| Compound | Symmetry | Case | Functional | Remark | top zone-centre optical mode [1/cm] | measured |
|---|---|---|---|---|---|---|
| CrP<sub>3</sub>O<sub>9</sub> | P2<sub>1</sub>/c, monoclinic | - | r²SCAN+U | without LO-TO splitting | 1331 | - |
| Y<sub>3</sub>InN | Pm-3m, cubic | - | HSE06 | without LO-TO splitting | 407 | - |
| Al<sub>3</sub>P<sub>2</sub>As | P3m1, trigonal | at 3 GPa | r2SCAN | without LO-TO splitting | 461 | - |
| MnSbSe<sub>2</sub>I | C2/m, monoclinic | - | r²SCAN+rVV10 | without LO-TO splitting | 219 | - |
| SrPb4 | I4/mmm | - | r2SCAN | without LO-TO splitting | 103 | - |
| MgIn<sub>2</sub>Se<sub>4</sub> | I-42m, tetragonal | - | HISS | without LO-TO splitting | 286 | - |
| MgZrPd<sub>2</sub>Bi<sub>2</sub> | I-42d, tetragonal | - | r2SCAN | without LO-TO splitting | 199 | - |
| ZrCuSn2 | P4/nmm | - | r2SCAN | without LO-TO splitting | 203 | - |
| ZrTiSn2Se2 | P4mm | - | PET-MAD-S 1.6 (machine-learned potential) | without LO-TO splitting | 263 | - |
| MnFeB<sub>2</sub> | Amm2, orthorhombic | (001) in-plane biaxial strain of +3% | PBEsol | without LO-TO splitting | 709 | - |
| Bi<sub>3</sub>AlO<sub>6</sub> | Cmc2<sub>1</sub>, orthorhombic | - | r2SCAN | has imaginary modes; without LO-TO splitting | 753 | - |
| BaSrCu2Zn2 | P-3m1 | - | PBEsol | without LO-TO splitting | 165 | - |
| ZrAgGa<sub>2</sub> | P4/mmm, tetragonal | - | PET-OMAD-S (machine-learned potential) | without LO-TO splitting | 218 | - |
| Y2MnCo2 | Immm | - | r2SCAN | doubtful; without LO-TO splitting | 190 | - |
| CaAlBiO | P6<sub>3</sub>mc, hexagonal | - | PET-MAD-S 1.6+D3(BJ) (machine-learned potential) | without LO-TO splitting | 753 | - |
| Fe7Al2 | P-3m1 | - | EAM (force field) | without LO-TO splitting | 332 | - |
| AsSb3Se3Te3 | Pm | - | rVV10 | without LO-TO splitting | 186 | - |
| YIrAl<sub>4</sub>Si<sub>2</sub> | P4/mmm, tetragonal | - | PBEsol | without LO-TO splitting | 475 | - |
| MgHgZn<sub>2</sub>S<sub>4</sub> | R3m, rhombohedral | (0001) in-plane biaxial strain of -1.2% | HSE06 | without LO-TO splitting | 387 | - |
| PtRh<sub>4</sub>Ti<sub>5</sub> | P4/mmm, tetragonal | - | r2SCAN | without LO-TO splitting | 291 | - |
| Mn<sub>4</sub>Fe<sub>4</sub>Ni | I4/mmm, tetragonal | - | MACE-MPA-0 (machine-learned potential) | without LO-TO splitting | 235 | - |
| SrCaCr<sub>2</sub>O<sub>8</sub> | I-4m2, tetragonal | - | r2SCAN | without LO-TO splitting | 943 | - |
| Cs<sub>3</sub>MgH<sub>5</sub> | I4/mcm, tetragonal | - | r2SCAN | without LO-TO splitting | 1330 | - |
| β1-K2ThF6 | - | - | r2SCAN | without LO-TO splitting | 446 | - |
| NaCaLaBr6 | P3 | -1.5% biaxial strain in the (11-20) plane | PBEsol | without LO-TO splitting | 155 | - |
| ZrNiCuSi<sub>2</sub> | I-4m2, tetragonal | uniaxial ε_[100] = +2.4%, ε<sub>⊥</sub> = 0 | r2SCAN | without LO-TO splitting | 490 | - |
| Mg<sub>2</sub>ScPd<sub>2</sub> | C2/m, monoclinic | uniaxial [001] strain of +0.8% | r2SCAN | without LO-TO splitting | 280 | - |
| CdNiC<sub>2</sub>O<sub>6</sub> | R-3, rhombohedral | biaxially strained by +2% in the (0001) plane, cell otherwise fixed | SevenNet-0 (machine-learned potential) | without LO-TO splitting | 1327 | - |
| CsKIn<sub>2</sub>O<sub>2</sub> | Cm, monoclinic | - | MACE-MPA-0 (machine-learned potential) | without LO-TO splitting | 318 | - |
| NbRh<sub>2</sub>Al<sub>3</sub> | P4/mmm, tetragonal | - | HSE06 | without LO-TO splitting | 414 | - |
| C<sub>5</sub>H<sub>7</sub>I<sub>2</sub>N<sub>5</sub> | Pnma, orthorhombic | - | SevenNet-0+D3(BJ) (machine-learned potential) | doubtful: it relaxed to a cell whose proportions differ from the given one's by over 8%; without LO-TO splitting | 3227 | - |
| AlB2 | P6/mmm | - | PBEsol | without LO-TO splitting | 988 | highest zone-centre phonon = 980 cm⁻¹ (hexagonal AlB2-type, Raman scattering) |